Simulation summary

According to r2SCAN, the Pb_In defect (4-fold site) in orthorhombic InBr2 in Pnna (1 in 16) has a substitution energy E_sub of 1.36 eV.
According to r2SCAN, trigonal PtMnBaO6 in P312 (at 300 K) has a median phonon group velocity (heat-carrying modes, κ_max direction) of 1.9 km s⁻¹ and a median phonon scattering time for heat-carrying modes in the direction of best heat conduction of 9.6 ps.
At the r2SCAN+rVV10 level, tetragonal HgTa7TeSe in P4/nmm shows a net magnetization of 0.00 Bohr magnetons per atom.
At the r2SCAN+rVV10 level, monoclinic ZrHfSeS5 in Pm shows a high-frequency edge of the phonon DOS of 537 cm^-1, a highest LO phonon frequency at Γ of 531 cm^-1, a DOS-weighted average phonon frequency ω_av of 221 cm^-1, an equivalent Debye temperature for the first phonon frequency moment of 424 K, a largest gap in the phonon spectrum of 81 cm^-1 and a zero-point vibrational energy of 41.1 meV per atom.
At the r2SCAN level, Ag5Au4Zn2 in P2/m shows an enthalpy of formation of -0.10 eV per atom.
According to r2SCAN+U, tetragonal Ra2CmMoO6 in I4/mmm has an ab-plane hole mass of 1.2 mₑ.
According to HISS, cubic ordered ScAl0.5In0.5 in Fm-3m (remark: without LO-TO splitting) has a maximum zone-center phonon frequency (no LO-TO splitting) of 255 cm^-1.
At the HSE06 level, HfTi7N8 in Fm-3m shows a calculated energy gap of 0.00 eV.
At the r2SCAN+rVV10 with HSE06 band edges level, a cubic ZrO2 (110)/RbIO3 (11-20) stack shows a ΔE_v (film relative to the substrate) of 0.04 eV and a ΔE_c (film relative to the substrate) of 1.45 eV.
At the r2SCAN+rVV10 and r2SCAN level, BaSr2CaTe4 in P2/m shows a Fröhlich coupling constant α for holes of 1.70, a polaron binding energy for holes of 36 meV, a m* (hole polaron) of 0.72 mₑ and a mean polar LO phonon energy of 21 meV.
At the r2SCAN+rVV10 level, triclinic InBrCl2 in P-1 shows an E_hull of 2 meV per atom, an energy of cohesion of 3.00 eV per atom and a crystal density of 3.94 g/cm³.
According to r2SCAN with HSE06 band edges, the Mg_Tb defect in tetragonal TbSF in P4/nmm (in the growth that favours it most) (remark: further charges may be stable) has an E_form (E_F at midgap) of 1.23 eV.
At the r2SCAN with HSE06 band edges level, the Vac_Ta defect in tetragonal TaGaSr2O6 in I4/m shows a trap level E_t − E_v (3+/2+) of 1.13 eV, a trap depth E_c − E_t (3+/2+) of 4.54 eV, a trap level E_t − E_v (0/-) of 1.70 eV, a trap depth E_c − E_t (0/-) of 3.96 eV, a trap level E_t − E_v (-/4-) of 1.93 eV and a trap depth E_c − E_t (-/4-) of 3.74 eV.
According to r2SCAN, Li3LaSe3 in R-3 has an ab-plane hole mass of 2.2 mₑ and a m*_h,∥c of 0.96 mₑ.
At the r2SCAN+rVV10 level, the (001) facet of monoclinic Al2Cu2Te3S in C2 (Cu-terminated, with Te beneath, from the bulk band edges) shows a surface ionisation energy of 4.94 eV.
According to r2SCAN, rhombohedral Sn2Au15Ca2 in R-3m has a net magnetization of 0.00 Bohr magnetons per atom.
At the r2SCAN level, monoclinic BiAuPd4 in C2/m shows a reflectance at 450 nm of 53 %, a reflectance at 550 nm of 59 %, a reflectance at 633 nm of 64 % and a reflectance at 650 nm of 65 %.
According to r2SCAN with spin–orbit coupling, mobile holes (h⁺) in cubic AuLaBa2O6 in Fm-3m has a Seebeck coefficient at 900 K and a carrier concentration of 1e+18 cm⁻³ of 834 uV/K, a Seebeck coefficient at 900 K and a carrier concentration of 1e+19 cm⁻³ of 636 uV/K, a Seebeck coefficient at 900 K and a carrier concentration of 1e+20 cm⁻³ of 438 uV/K and a Seebeck coefficient at 900 K and a carrier concentration of 1e+21 cm⁻³ of 242 uV/K.
According to r2SCAN+rVV10, Fr2TlAgI6 in Fm-3m has a dip position in the reflection spectrum of 410 nm and a minimum reflectance of the dip of 8 %.
At the r2SCAN level, monoclinic MgSc5Si in Cm (remark: the magnetic order is undecided) shows a highest magnetic moment on any atom of 0.43 μB, a spontaneous magnetization of 0.17 T, a modulus of the electron spin polarization P(E_F) of 9 % and an energy change from FM to the most stable non-FM ordering of -2 meV per magnetic atom.
At the r2SCAN+rVV10 level, InN (10-10) on top of TiP2S6 (100) shows a work of separation of 1.16 J m-2, a d_min (film–substrate) of 1.63 Å and an interfacial dipole energy of -0.76 eV.
According to r2SCAN, hexagonal InNiCe in P-62m has a mean atoms-in-molecules (AIM) basin volume for Ce of 21.5 Å^3, a mean atoms-in-molecules (AIM) basin volume for Ni of 19.0 Å^3 and a mean atoms-in-molecules (AIM) basin volume for In of 23.0 Å^3.
At the r2SCAN+rVV10 level, triclinic C12H32Er2O22 in P-1 shows an enthalpy of formation of -1.11 eV per atom.
According to r2SCAN, tetragonal ordered Zr0.5Ti1.5Rh in P4mm has a V/N of 16.2 A^3/atom.
According to r2SCAN, monoclinic ZnSr2Ge2 in C2/m has a Zn 3d orbital occupancy per atom of 10, a band center ε_3d − E_F of occupied Zn states of -7.82 eV, a Ge 4s orbital occupancy per atom of 1.7, a band center ε_4s − E_F of occupied Ge states of -8.58 eV, a Ge 4p orbital occupancy per atom of 3.8 and a band center ε_4p − E_F of occupied Ge states of -2.42 eV.
At the r2SCAN level, V2MnCo9 in P4/mmm shows a mean atoms-in-molecules (AIM) basin volume for V of 9.2 Å^3, a mean atoms-in-molecules (AIM) basin volume for Mn of 10.5 Å^3 and a mean atoms-in-molecules (AIM) basin volume for Co of 11.7 Å^3.
At the r2SCAN level, ZrZn11Al in C2/m shows a V/N of 14.7 A^3/atom.
At the r2SCAN+rVV10 level, tetragonal TaTe4 in P4/mcc (remark: has imaginary modes) shows a lowest phonon frequency ω_min (imaginary shown as negative) of -64 cm^-1 and a high-frequency edge of the phonon DOS of 183 cm^-1.
According to PBEsol, hexagonal GaMnTiC in P-6m2 has a net magnetization of 0.23 Bohr magnetons per atom.
According to r2SCAN, AlTa4C3 MAX phase has a bulk modulus B of 249 GPa. As measured, AlTa4C3 (P63/mmc) has a bulk modulus of 261 GPa (powder, anvil cell compression).
According to r2SCAN, Ti3Pt5 on an AlGaAs2 (001) substrate has a specific interfacial energy of 0.94 J m-2.
According to r2SCAN, tetragonal Zn2Ni9Ge in P4/mmm has a principal component of the electric field gradient at the zinc site of 0.28 ×10²¹ V/m², an asymmetry parameter of the electric field gradient at Zn of 0.00, a Zn quadrupolar coupling magnitude of 0.821 MHz, a highest Zn NQR frequency of 0.246 MHz, a principal component of the electric field gradient at the germanium site of -0.20 ×10²¹ V/m² and an asymmetry parameter of the electric field gradient at Ge of 0.00.